First-principles data

crystal & space group & case & method & theoretical band gap [eV] & experiment \\
\hline
wurtzite CdS & P6$_{3}$mc & +2% uniaxial strain along [11-20] & DFT (r2SCAN) & 1.6 & unstrained CdS (P63mc): band gap 2.58 eV (at 1.3 K) \\
Br$_{4}$Ca$_{2}$Cl$_{2}$KNa & Amm2 & - & hybrid DFT (HSE06) & 5.7 & - \\
SbTl & C2/m & - & hybrid DFT (HSE06) & 0.0 & - \\
B4As3P & P-43m & - & hybrid DFT (HSE06) & 1.9 & - \\
Y2ScZn6Al6 & Fmmm & +2.4% uniaxial strain along [001] & HISS & 0.0 & - \\
Ir$_{2}$Ti$_{3}$W & P4/mmm & - & HISS & 0.0 & - \\
CoFe$_{6}$Ni$_{16}$O$_{40}$Si$_{7}$ & Imm2 & - & hybrid DFT (HSE06) & 1.6 & - \\
BaFe$_{2}$OS$_{2}$ & Pmmn & - & DFT (r2SCAN) & 0.6 & - \\
InSnSb & R3m & - & hybrid DFT (HSE06) & 0.0 & - \\
BaGeTeO6 & P312 & - & DD-r2SCANH with spin-orbit coupling & 6.7 & - \\
LiTlMoO4 & Cm & - & hybrid DFT (HSE06) & 4.7 & - \\
Cs$_{3}$O$_{6}$PaPb$_{2}$ & P$\bar{3}$m1 & - & hybrid DFT (HSE06) & 3.7 & - \\
Al$_{4}$Co$_{3}$Cu & P4/mmm & -1.2% uniaxial strain along [100] & DFT (PBEsol) & 0.0 & - \\
Ag$_{2}$AlAuY$_{4}$ & R$\bar{3}$m & - & DFT (r2SCAN) & 0.0 & - \\
Gd2Sn2O7 & Fd-3m & - & hybrid DFT (HSE06) & 4.5 & band gap 4.9 eV (experimental value quoted from Pei et al.) \\
Tl2Hg3S4 & C2/c & - & r2SCAN0 & 3.4 & optical gap 2.05 eV (at an unstated temperature) \\